First-principles data

OsGaAl2 [P42/mnm], no spin / DFT (PBE) / volume: 18.1 Å³/atom
Ba3La2Ge3 [P63/mcm, no. 193] / DFT (r2SCAN) / volume: 35.3 Å³/atom
CdSnF6 [R-3, no. 148] / DFT (PBEsol) / volume: 15.4 Å³/atom; vs expt.: volume 15.06 Å³/atom (diffraction)
rock-salt MgS / DFT (PBE) / volume: 17.8 Å³/atom; vs expt.: volume 17.61 Å³/atom (diffraction)
Y3Ir [Pnma, no. 62] / DFT (r2SCAN) / volume: 27.2 Å³/atom
CsNaO [P4/nmm, no. 129] / DFT (r2SCAN) / volume: 21.4 Å³/atom
GeO2 [Cc, no. 9] / DFT (PBEsol) / volume: 16.3 Å³/atom; vs expt.: GeO2 (P42/mnm): volume 9.23 Å³/atom (diffraction)
ZnO [F-43m, no. 216] / DFT (PBEsol) / volume: 11.8 Å³/atom; vs expt.: ZnO (P63mc): volume 11.80 Å³/atom (diffraction)
KFeS2 [P21/c, no. 14] / DFT (r2SCAN) / volume: 25.4 Å³/atom; vs expt.: KFeS2 (C2/c): volume 24.80 Å³/atom (diffraction)
CrB-type CaSi / PET-OMAD-S (machine-learned potential) / volume: 23.0 Å³/atom; vs expt.: volume 24.22 Å³/atom (diffraction)
Cs3CuCoO4 [Immm, no. 71] / DFT (r2SCAN) / volume: 25.3 Å³/atom
tetragonal LaVO4 / DFT (PBEsol) / volume: 14.9 Å³/atom; vs expt.: LaVO4 (P21/c): volume 13.91 Å³/atom (diffraction)
vacancy-ordered double perovskite Cs2SnI6 / SevenNet-l3i5+D3(BJ) (machine-learned potential) / volume: 43.7 Å³/atom; vs expt.: volume 43.67 Å³/atom (293 K, diffraction)
AgSbS2 [P2/c] / r²SCAN+rVV10 / volume: 24.5 Å³/atom; vs expt.: AgSbS2 (C2/c): volume 23.17 Å³/atom (diffraction)
gray tin (Sn), (110) biaxial strain, ε = -0.8% / DFT (PBEsol) / volume: 34.7 Å³/atom; vs expt.: unstrained Sn (Fd-3m): volume 34.19 Å³/atom (diffraction)
Pd3S4Cl2 [C2/m, no. 12] / DFT (r2SCAN) / volume: 21.8 Å³/atom